{"compound": "Hf2N2S", "space_group": "P63/mmc, hexagonal", "method": "PET-OMAD-S (machine-learned potential)", "cell volume per atom [Å³/atom]": 13.9}
{"compound": "BaNi2Sn2O7 (barium nickel tin oxide)", "space_group": "I4/mmm, tetragonal", "method": "SevenNet-0 (machine-learned potential)", "remark": "not the ground state", "cell volume per atom [Å³/atom]": 12.7}
{"compound": "15R-ZnS", "system": "+0.75% uniaxial strain along [0001]", "method": "PET-OMat-S (machine-learned potential)", "cell volume per atom [Å³/atom]": 20.3, "measured": "unstrained ZnS (15-layer polytype, R3m): volume = 19.85 Å³/atom (diffraction)"}
{"compound": "NbRhSb", "space_group": "F-43m", "method": "r²SCAN+rVV10", "cell volume per atom [Å³/atom]": 19.6}